Experimental results

Researchers measured C9H10AuN4 (P-1, Z = 2, 173 K, diffraction) and found that its conventional cell volume is 513 Å³, or 10.69 Å³ per atom.
Researchers measured BH7C2N4OF4 (P21/c, 76 atoms per cell, 120 K, diffraction) and found that its conventional cell volume is 692.6 Å³, or 9.11 Å³ per atom.
When CH6O5N6 (P-1, Z = 2, 293 K, diffraction) is measured, the conventional cell volume is 327.7 Å³, or 9.10 Å³ per atom.
Researchers measured CeRu4P12 (Im-3, Z = 2, polycrystal, X-ray diffraction) and found that its conventional cell volume is 520.1 Å³, or 15.30 Å³ per atom.